{"formula": "SrCu4Zn2", "sg": "P2_1/c, #14", "xc": "first-order quasi-harmonic phonons in HSE06 (with r²SCAN's k-mesh correction)", "mean linear thermal expansion at 300 K by HSE06 [10⁻⁶/K]": 23.0, "mean Grüneisen parameter at 300 K by HSE06": 1.73, "thermal pressure coefficient at 300 K by HSE06 [MPa/K]": 4.21, "Reuss bulk modulus at 300 K by HSE06 [GPa]": 55.8, "heat capacity at constant pressure at 300 K by HSE06 [J/(mol K)]": 176.4, "volume at 300 K with vibrations by HSE06 [Å³ per atom]": 16.89}
{"formula": "CaPt2AuB", "sg": "P4mm, #99", "xc": "first-order quasi-harmonic phonons in HSE06 (with r²SCAN's k-mesh correction)", "mean linear thermal expansion at 300 K by HSE06 [10⁻⁶/K]": 9.8, "mean linear thermal expansion from 300 to 1000 K by HSE06 [10⁻⁶/K]": 10.5, "mean Grüneisen parameter at 300 K by HSE06": 1.89, "thermal pressure coefficient at 300 K by HSE06 [MPa/K]": 4.35, "Reuss bulk modulus at 300 K by HSE06 [GPa]": 143.7, "heat capacity at constant pressure at 300 K by HSE06 [J/(mol K)]": 115.0}
{"formula": "zircon-type yttrium arsenate (YAsO4)", "xc": "first-order quasi-harmonic phonons in HSE06 (with r²SCAN's k-mesh correction)", "mean linear thermal expansion at 300 K by HSE06 [10⁻⁶/K]": 4.3, "mean linear thermal expansion from 300 to 1000 K by HSE06 [10⁻⁶/K]": 5.4, "mean Grüneisen parameter at 300 K by HSE06": 0.72, "thermal pressure coefficient at 300 K by HSE06 [MPa/K]": 1.66, "Reuss bulk modulus at 300 K by HSE06 [GPa]": 126.5, "heat capacity at constant pressure at 300 K by HSE06 [J/(mol K)]": 109.8, "measured": "bulk modulus = 142 GPa (zircon, powder, 300 K, high-pressure XRD), heat capacity = 120.75 J/(mol K) (single crystal, 298.15 K)"}
{"formula": "LaPd3Se4", "sg": "Pm-3n, #223", "xc": "first-order quasi-harmonic phonons in HSE06 (with r²SCAN's k-mesh correction)", "mean linear thermal expansion at 300 K by HSE06 [10⁻⁶/K]": 8.4, "mean linear thermal expansion from 300 to 1000 K by HSE06 [10⁻⁶/K]": 8.7, "mean Grüneisen parameter at 300 K by HSE06": 1.25, "thermal pressure coefficient at 300 K by HSE06 [MPa/K]": 2.27, "Reuss bulk modulus at 300 K by HSE06 [GPa]": 88.5, "heat capacity at constant pressure at 300 K by HSE06 [J/(mol K)]": 194.4}
{"formula": "Be6SiO8", "sg": "P-42m", "xc": "first-order quasi-harmonic phonons in HSE06 (with r²SCAN's k-mesh correction)", "mean linear thermal expansion at 300 K by HSE06 [10⁻⁶/K]": 4.5, "mean linear thermal expansion from 300 to 1000 K by HSE06 [10⁻⁶/K]": 7.5, "mean Grüneisen parameter at 300 K by HSE06": 0.88, "thermal pressure coefficient at 300 K by HSE06 [MPa/K]": 2.53, "Reuss bulk modulus at 300 K by HSE06 [GPa]": 186.8, "heat capacity at constant pressure at 300 K by HSE06 [J/(mol K)]": 198}
{"formula": "orthorhombic magnesium silicon nitride (MgSiN2)", "xc": "first-order quasi-harmonic phonons in HSE06 (with r²SCAN's k-mesh correction)", "mean linear thermal expansion at 300 K by HSE06 [10⁻⁶/K]": 3.8, "mean linear thermal expansion from 300 to 1000 K by HSE06 [10⁻⁶/K]": 5.6, "mean Grüneisen parameter at 300 K by HSE06": 0.89, "thermal pressure coefficient at 300 K by HSE06 [MPa/K]": 2.11, "Reuss bulk modulus at 300 K by HSE06 [GPa]": 182.3, "heat capacity at constant pressure at 300 K by HSE06 [J/(mol K)]": 60.8, "measured": "linear thermal expansion coefficient = 3.82 10⁻⁶/K (polycrystal, 300 K), bulk modulus = 184 GPa (powder), heat capacity = 61.72 J/(mol K) (polycrystal, 300 K, adiabatic calorimetry)"}
{"formula": "chalcopyrite lithium gallium telluride (LiGaTe2)", "xc": "first-order quasi-harmonic phonons in HSE06 (with r²SCAN's k-mesh correction)", "mean linear thermal expansion at 300 K by HSE06 [10⁻⁶/K]": 12.2, "mean Grüneisen parameter at 300 K by HSE06": 0.82, "thermal pressure coefficient at 300 K by HSE06 [MPa/K]": 1.05, "Reuss bulk modulus at 300 K by HSE06 [GPa]": 28.1, "heat capacity at constant pressure at 300 K by HSE06 [J/(mol K)]": 94.0, "volume at 300 K with vibrations by HSE06 [Å³ per atom]": 30.47, "measured": "linear thermal expansion coefficient = 9.8 10⁻⁶/K (chalcopyrite, 303 to 563 K, variable-temperature powder XRD)"}
{"formula": "AgGaS2", "sg": "Pna21", "xc": "first-order quasi-harmonic phonons in HSE06+D3 (with r²SCAN's k-mesh correction)", "mean linear thermal expansion at 300 K by HSE06 [10⁻⁶/K]": 6.3, "mean linear thermal expansion from 300 to 1000 K by HSE06 [10⁻⁶/K]": 7.1, "mean Grüneisen parameter at 300 K by HSE06": 0.76, "thermal pressure coefficient at 300 K by HSE06 [MPa/K]": 1.34, "Reuss bulk modulus at 300 K by HSE06 [GPa]": 70.1, "heat capacity at constant pressure at 300 K by HSE06 [J/(mol K)]": 90.4, "measured": "AgGaS2 (I-42d): bulk modulus = 66.8 GPa, heat capacity = 97.6 J/(mol K) (292 K); AgGaS2 (chalcopyrite, I-42d): linear thermal expansion coefficient = 3.33 10⁻⁶/K (301 K, average over axes, X-ray powder diffraction)"}
{"formula": "chalcopyrite magnesium germanium phosphide (MgGeP2)", "xc": "first-order quasi-harmonic phonons in HSE06 (with r²SCAN's k-mesh correction)", "mean linear thermal expansion at 300 K by HSE06 [10⁻⁶/K]": 4.2, "mean linear thermal expansion from 300 to 1000 K by HSE06 [10⁻⁶/K]": 5.2, "mean Grüneisen parameter at 300 K by HSE06": 0.55, "thermal pressure coefficient at 300 K by HSE06 [MPa/K]": 0.90, "Reuss bulk modulus at 300 K by HSE06 [GPa]": 70.3, "heat capacity at constant pressure at 300 K by HSE06 [J/(mol K)]": 86.8}
{"formula": "GeSi2N4", "sg": "P2_1/m, #11", "xc": "first-order quasi-harmonic phonons in HSE06 (with r²SCAN's k-mesh correction)", "mean linear thermal expansion at 300 K by HSE06 [10⁻⁶/K]": 1.1, "mean linear thermal expansion from 300 to 1000 K by HSE06 [10⁻⁶/K]": 2.5, "mean Grüneisen parameter at 300 K by HSE06": 0.37, "thermal pressure coefficient at 300 K by HSE06 [MPa/K]": 0.78, "Reuss bulk modulus at 300 K by HSE06 [GPa]": 233.3, "heat capacity at constant pressure at 300 K by HSE06 [J/(mol K)]": 98.7}
{"formula": "CaPt3O6", "sg": "Cmmm", "xc": "first-order quasi-harmonic phonons in HSE06 (with r²SCAN's k-mesh correction)", "mean linear thermal expansion at 300 K by HSE06 [10⁻⁶/K]": 4.7, "mean linear thermal expansion from 300 to 1000 K by HSE06 [10⁻⁶/K]": 6.1, "mean Grüneisen parameter at 300 K by HSE06": 1.17, "thermal pressure coefficient at 300 K by HSE06 [MPa/K]": 2.97, "Reuss bulk modulus at 300 K by HSE06 [GPa]": 210.4, "heat capacity at constant pressure at 300 K by HSE06 [J/(mol K)]": 181}
{"formula": "ordered CsGa0.5Al0.5Te2", "sg": "I-42m, #121", "xc": "first-order quasi-harmonic phonons in HSE06 (with r²SCAN's k-mesh correction)", "mean linear thermal expansion at 300 K by HSE06 [10⁻⁶/K]": 31.2, "mean Grüneisen parameter at 300 K by HSE06": 1.37, "thermal pressure coefficient at 300 K by HSE06 [MPa/K]": 1.42, "Reuss bulk modulus at 300 K by HSE06 [GPa]": 13.5, "heat capacity at constant pressure at 300 K by HSE06 [J/(mol K)]": 100.0, "volume at 300 K with vibrations by HSE06 [Å³ per atom]": 39.38}
{"formula": "wolframite-type ScTaO4", "sg": "P2/c", "xc": "first-order quasi-harmonic phonons in HSE06 (with r²SCAN's k-mesh correction)", "mean linear thermal expansion at 300 K by HSE06 [10⁻⁶/K]": 4.2, "mean linear thermal expansion from 300 to 1000 K by HSE06 [10⁻⁶/K]": 5.5, "mean Grüneisen parameter at 300 K by HSE06": 0.91, "thermal pressure coefficient at 300 K by HSE06 [MPa/K]": 2.41, "Reuss bulk modulus at 300 K by HSE06 [GPa]": 188.6, "heat capacity at constant pressure at 300 K by HSE06 [J/(mol K)]": 112.2}
{"formula": "orthorhombic magnesium germanium nitride (MgGeN2)", "sg": "Pna2_1, #33", "xc": "first-order quasi-harmonic phonons in HSE06 (with r²SCAN's k-mesh correction)", "mean linear thermal expansion at 300 K by HSE06 [10⁻⁶/K]": 4.1, "mean linear thermal expansion from 300 to 1000 K by HSE06 [10⁻⁶/K]": 5.8, "mean Grüneisen parameter at 300 K by HSE06": 0.82, "thermal pressure coefficient at 300 K by HSE06 [MPa/K]": 1.97, "Reuss bulk modulus at 300 K by HSE06 [GPa]": 160.1, "heat capacity at constant pressure at 300 K by HSE06 [J/(mol K)]": 68.0}